r²SCAN+rVV10 gives MoCs2OS3 in Pnma a volume of 30.3 Å³ per atom. Experimentally, it has a volume of 30.89 Å³/atom (diffraction).

r²SCAN+rVV10 gives trigonal CaMg2N2(0001)/rhombohedral CaSnF6(11-20), coincidence cell 2 a work of separation of 1.10 J/m², a shortest distance across of 1.96 Å and an interface dipole of -1.02 eV.

hybrid DFT (HSE06) predicts that CrAlZnO4 in Imma has a sizes of the largest moments within atomic spheres (Cr) of 2.46 μB.

DFT (PBEsol) gives Au4Y4Si3Ge in Cm a bulk modulus of 102 GPa.

DFT (r2SCAN) gives Ba2Au3InGe4 in P-4m2 an elastic constant (C11) of 102 GPa, an elastic constant (C12) of 49.8 GPa, an elastic constant (C13) of 54.5 GPa, an elastic constant (C33) of 109 GPa, an elastic constant (C44) of 31.0 GPa and an elastic constant (C66) of 27.6 GPa.

r²SCAN+U+rVV10 gives VGaTl2Cl6 in P-1 a calculated band gap of 1.13 eV.

DFT (r2SCAN) predicts that KLiSO4 in P63 (remark: without LO-TO splitting) has a highest zone-center phonon of 1199 cm⁻¹.

DFT (r2SCAN) predicts that ZrPr2Se5 in Pnma has an electrons per atom (filled shells, Pr 5d) of 1.8, an electrons per atom (filled shells, Zr 4d) of 2.6, an electrons per atom (filled shells, Se 4p) of 4.6 and a band centre from the valence band top (filled shells, Se 4p) of -2.53 eV.

DFT (LDA) gives Sn2LaGe2 in P-3m1 a density of states within about 0.2 eV of the Fermi level of 0.608 states/eV per atom.

r²SCAN+U with independent particles and r²SCAN+U's gap, at long wavelengths predicts that VLuO3 perovskite has a long-wave birefringence by independent particles of 0.140 and a long-wave refractive index by independent particles of 2.38.

DD-PBE0 gives SnHf2GeO8 in Cmmm a calculated band gap of 4.29 eV.

hybrid DFT (HSE06) predicts that Fr4AuBr3 in Cmmm has a lattice constant a of 10.63 Å, a lattice constant b of 15.02 Å and a lattice constant c of 5.307 Å.

r²SCAN+rVV10 with HSE06 band edges gives the C15 LuIr2(111)/orthorhombic RuAs2(010) interface (remark: this method failed a lab check: a barrier's change between two metals on one substrate) an electron barrier of 0.07 eV and a hole barrier of 0.93 eV.

r²SCAN+rVV10 gives GdIBr in Pm a mean field temperature of 781 K, a Curie Weiss temperature of 772 K and a magnon bandwidth of 90 meV.

r²SCAN with HSE06 band edges gives the ScGa3–AlGaN2(000-1) interface (remark: this method failed its lab check) an electron barrier of 1.87 eV and a hole barrier of 2.31 eV.

DFT (r2SCAN) gives Ta3Mo5 in Amm2 a volume of 16.4 Å³ per atom.

G₀W₀@HSE06 with spin-orbit coupling gives SnHgAs2 in I-42d an inversion energy by G0W0 (negative if inverted) of -0.63 eV and a margin of the class by G0W0 of 0.10 eV.

r²SCAN+rVV10 gives MgCeK2Se4 in P2/m a nearest neighbours (Mg–Se) of 2.81 Å, a nearest neighbours (Ce–Se) of 2.82 Å and a nearest neighbours (K–Se) of 3.24 Å.

hybrid DFT (HSE06) predicts that Zn4SnSe5 in Imm2 has a lattice constant a of 4.059 Å, a lattice constant b of 21.79 Å, a lattice constant c of 5.781 Å, a density of 5.034 g/cm³ and a mean distance to the nearest neighbour of 2.506 Å.

PET-OMat-S (machine-learned potential) gives PdMoWV in P4/nmm an energy relative to the I4mm order of 43.94 meV/atom.

r²SCAN+rVV10 gives K6H4S in Cmcm a distance to the next valence band of 0.00 eV.

r²SCAN+rVV10 predicts that SnZn3Sb3 in R-3 has a plasma frequency of 3.22 eV, a rms Fermi velocity of 5.92 ×10⁵ m/s, a resistivity times mean free path of 30.6 ×10⁻¹⁶ Ω m², a lowest plasma frequency of 2.38 eV, a highest plasma frequency of 3.57 eV and a resistivity times mean free path along best axis of 25.7 ×10⁻¹⁶ Ω m².

DFT (r2SCAN) predicts that CuSi2P3 in Imm2 (-3% biaxial strain in the (100) plane, other dimensions held) has a mean distance to the nearest neighbour of 2.188 Å, a shortest distance from Cu to its first shell of neighbours of 2.206 Å and a longest distance from Cu to its first shell of neighbours of 2.208 Å.

DFT (r2SCAN) predicts that Rb3SF in Pm-3m has a median energy of the optical transitions of 6.401 eV.

DFT (r2SCAN) predicts that Ru3LaBa4O12 in C2/m has an energy above hull of 3 meV/atom, a cohesive energy of 5.60 eV/atom and a density of 6.45 g/cm³.

PBEsol+DMFT gives Nb2MnFeIr2Al2 in P-4m2 (+1.5% biaxial strain in the (001) plane, other dimensions held) a largest lasting moment of a d shell in the paramagnet of 1.123 μB, a largest instantaneous moment of a d shell of 1.944 μB and a mass enhancement of the quasiparticles of 2.687.

r²SCAN+U gives Fe3O2F4 in Pm an other spins edge below the valence band top of 0.98 eV and an other spins edge above the conduction band bottom of 0.31 eV.

DFT (r2SCAN) gives Pd9Ca2Ba in R-3m (remark: metallic, and in good metals electrons carry most of the heat) a bulk over shear modulus of 2.91, a longitudinal sound speed of 4.30 km/s, a transverse sound speed of 2.09 km/s, a mean sound speed of 2.34 km/s, a Debye temperature of 262 K and a minimum lattice thermal conductivity of 0.66 W/(m K).

DFT (r2SCAN) predicts that Rh2ScY in P4/mmm has a shear modulus of 44.7 GPa, a Young's modulus of 121 GPa, a Poisson ratio of 0.35, a density of 7.74 g/cm³, a hydrostatic bulk modulus of 131 GPa and a universal anisotropy index of 0.06.

DFT (r2SCAN) gives PdNi4La in Cmmm a plasma frequency of 3.91 eV, a rms Fermi velocity of 3.36 ×10⁵ m/s, a resistivity times mean free path of 12.7 ×10⁻¹⁶ Ω m², a lowest plasma frequency of 3.36 eV, a highest plasma frequency of 4.35 eV and a resistivity times mean free path along best axis of 10.4 ×10⁻¹⁶ Ω m².

r²SCAN+rVV10 gives Si–Zr–Ti–B–O glass (24.6 at.% Si, 4 at.% Zr, 3 at.% Ti, 2 at.% B and 66.3 at.% O) (remark: a learned potential made the glass; this method failed its lab check; its conductivities tend to be low) a Allen-Feldman thermal conductivity (600 K) of 0.943 W/(m K).

r²SCAN+U+rVV10 gives VPbTlCl6 in P312 a volume of 30.0 Å³ per atom.